When Ni2Hg15O3 in C2/m, #12 is calculated with r2SCAN meta-GGA (remark: the magnetic order is undecided), the highest magnetic moment on any atom is 1.40 Bohr magnetons, the magnetization is 0.00 T, the Fermi-level spin polarization magnitude is 0.0 % and the energetic preference for ferromagnetism over the lowest-lying alternative ordering is -14 meV per magnetic atom. We ran r2SCAN meta-GGA on CsKAgF6 in Cm, #8 (remark: the magnetic order is undecided) and found that its highest magnetic moment on any atom is 0.37 Bohr magnetons, its magnetization is 0.00 T and its energetic preference for ferromagnetism over the lowest-lying alternative ordering is -1 meV per magnetic atom. When V2O3F in Cc, #9 is calculated with r2SCAN+U+rVV10, the highest magnetic moment on any atom is 1.28 Bohr magnetons, the magnetization is 0.57 T, the Fermi-level spin polarization magnitude is 100 % and the energetic preference for ferromagnetism over the lowest-lying alternative ordering is 35 meV per magnetic atom. When BaFe4S7 in P1, #1 is calculated with r2SCAN meta-GGA, the highest magnetic moment on any atom is 3.37 Bohr magnetons and the magnetization is 0.00 T. We ran DFT (PBE) on LiCr2F6 in P-31c, #163 and found that its highest magnetic moment on any atom is 2.96 Bohr magnetons, its magnetization is 0.80 T, its Fermi-level spin polarization magnitude is 100 % and its energetic preference for ferromagnetism over the lowest-lying alternative ordering is 34 meV per magnetic atom. When U2Ru3Ga in R-3m is calculated with r2SCAN meta-GGA, the highest magnetic moment on any atom is 1.82 Bohr magnetons, the magnetization is 0.38 T, the Fermi-level spin polarization magnitude is 53 % and the energetic preference for ferromagnetism over the lowest-lying alternative ordering is 49 meV per magnetic atom. When LuMn6Ge6 in P6/mmm, #191 is calculated with DFT (PBE), the highest magnetic moment on any atom is 2.05 Bohr magnetons, the magnetization is 0.00 T, the Fermi-level spin polarization magnitude is 0.0 % and the energetic preference for ferromagnetism over the lowest-lying alternative ordering is -7 meV per magnetic atom. As measured, it has an ordered moment of 1.86 μB (for Mn, 300 K, neutron powder diffraction). When Mn2AlTe4 in I-4, #82 is calculated with r2SCAN meta-GGA, the highest magnetic moment on any atom is 4.30 Bohr magnetons, the magnetization is 0.47 T, the Fermi-level spin polarization magnitude is 100 % and the energetic preference for ferromagnetism over the lowest-lying alternative ordering is 34 meV per magnetic atom. When Y2Mo2O7 in I4_1/a, #88 is calculated with r2SCAN+U, the highest magnetic moment on any atom is 1.15 Bohr magnetons. We ran r2SCAN+rVV10 on LuCrSe3 in Pnma, #62 and found that its highest magnetic moment on any atom is 2.88 Bohr magnetons, its magnetization is 0.33 T and its energetic preference for ferromagnetism over the lowest-lying alternative ordering is 6 meV per magnetic atom. We ran r2SCAN meta-GGA on MnAgAs in P-62m, #189 and found that its highest magnetic moment on any atom is 3.96 Bohr magnetons, its magnetization is 0.00 T, its Fermi-level spin polarization magnitude is 0.0 % and its energetic preference for ferromagnetism over the lowest-lying alternative ordering is -217.1 meV per magnetic atom. When Mn3Ir2Au in P4/mmm, #123 is calculated with r2SCAN meta-GGA, the highest magnetic moment on any atom is 3.82 Bohr magnetons, the magnetization is 0.00 T, the Fermi-level spin polarization magnitude is 0.0 % and the energetic preference for ferromagnetism over the lowest-lying alternative ordering is -216.8 meV per magnetic atom. We ran r2SCAN+U on Be2MoI2Cl5 in Pc, #7 and found that its highest magnetic moment on any atom is 2.16 Bohr magnetons, its magnetization is 0.00 T and its energetic preference for ferromagnetism over the lowest-lying alternative ordering is -104 meV per magnetic atom. When ZrCl3 in P-1 is calculated with r2SCAN+rVV10, the highest magnetic moment on any atom is 0.48 Bohr magnetons, the magnetization is 0.00 T and the energetic preference for ferromagnetism over the lowest-lying alternative ordering is -7 meV per magnetic atom. We ran r2SCAN meta-GGA on NiSiN2 in I212121 and found that its highest magnetic moment on any atom is 1.36 Bohr magnetons and its magnetization is 0.00 T. When Ba2PbIrO6 in C2/m, #12 is calculated with r2SCAN meta-GGA, the highest magnetic moment on any atom is 1.16 Bohr magnetons, the magnetization is 0.00 T and the energetic preference for ferromagnetism over the lowest-lying alternative ordering is -39 meV per magnetic atom.